Simulation summary

According to DFT (r2SCAN), hexagonal zirconium iron aluminum hydride (Zr<sub>6</sub>FeAl<sub>2</sub>H<sub>10</sub>) (P-62c, hexagonal) has a mean Bader effective charge Q<sub>B</sub> of Zr of 1.42 e, a mean Bader effective charge Q<sub>B</sub> of Fe of -0.01 e, a mean Bader effective charge Q<sub>B</sub> of Al of -0.91 e and a mean Bader effective charge Q<sub>B</sub> of H of -0.67 e.

According to DFT (r2SCAN), orthorhombic Yb-Ga compound Yb<sub>2</sub>Ga (Pnma, orthorhombic) has a mean Bader effective charge Q<sub>B</sub> of Yb of 1.07 e and a mean Bader effective charge Q<sub>B</sub> of Ga of -2.14 e.

At the r²SCAN+rVV10 level, rhombohedral P1 Sc1 Se3 (R-3, rhombohedral) shows a N(E<sub>F</sub>) of 0.40 per eV per atom.

At the DFT (r2SCAN) level, monoclinic Ag2 F6 H3 (C2/c, monoclinic) shows a shortest H–F distance of 1.03 angstrom and a shortest Ag–F distance of 2.20 angstrom.

As measured, Na2UO4 (Pccn) has a volume of 14.49 Å³/atom (diffraction). According to r²SCAN+rVV10, Na2UO4 (P2/m) has a volume per atom of 15 Å³/atom.

At the DFT (r2SCAN) level, Mn2N (C2/m) shows an interband contribution to ε<sub>2</sub> at 0.5 eV of 17, an interband contribution to ε<sub>2</sub> at 0.75 eV of 27, an interband contribution to ε<sub>2</sub> at 1 eV of 21, an interband contribution to ε<sub>2</sub> at 1.25 eV of 17, an interband contribution to ε<sub>2</sub> at 1.5 eV of 16 and an interband contribution to ε<sub>2</sub> at 2 eV of 19.

At the DFT (r2SCAN) level, LaNi3Pt2 (P6/mmm) shows a plasma energy ħω_p of 4.32 eV, a root-mean-square Fermi velocity of 4.26 ×10⁵ m/s, a ρ<sub>0</sub> × λ of 12.8 ×10⁻¹⁶ Ω m², a min. plasma freq. of 3.69 eV, a highest plasma frequency ω<sub>p</sub> in any direction of 5.38 eV and a ρλ product along the best axis of 8.75 ×10⁻¹⁶ Ω m².

At the DFT (r2SCAN) level, hexagonal Sc-Zr-Pd-Ga compound ScZrPd<sub>4</sub>Ga<sub>2</sub> (P-6m2, hexagonal) shows an interband contribution to ε<sub>2</sub> at 3 eV of 14 and an interband contribution to ε<sub>2</sub> at 5 eV of 7.8.

According to r²SCAN+rVV10, Ba8SrSb6 (R-3) has a conduction-band effective mass parallel to the ab plane of 0.42 mₑ and a m<sub>e</sub>*[001] of 0.39 mₑ.

At the DFT (r2SCAN) level, La4Ag2Au3 (C2/m) shows an intensity reflection coefficient at 450 nm of 48 %, an intensity reflection coefficient at 550 nm of 58 %, an intensity reflection coefficient at 633 nm of 65 % and an intensity reflection coefficient at 650 nm of 65 %.

At the DFT (r2SCAN) level, orthorhombic scandium zinc arsenide (Sc<sub>2</sub>ZnAs) (Amm2, orthorhombic) shows a G-modulus of 59.2 GPa, a tensile modulus of 146 GPa, a Poisson's ratio σ of 0.23, a theoretical density of 5.04 g/cm^3, a bulk modulus of 91.8 GPa and a universal elastic anisotropy (A<sub>U</sub>) of 0.65.

According to AM05, monoclinic Co-Fe-Cu compound CoFe<sub>2</sub>Cu<sub>2</sub> (P2/m, monoclinic) has a D(E) averaged from about 0.4 eV below to about 0.4 eV above E<sub>F</sub> of 0.898 states/eV per atom, an electron spin polarization in an energy window around E<sub>F</sub> of -53.19 % and a largest local magnetic moment (spin contribution) of 2.524 μ_B.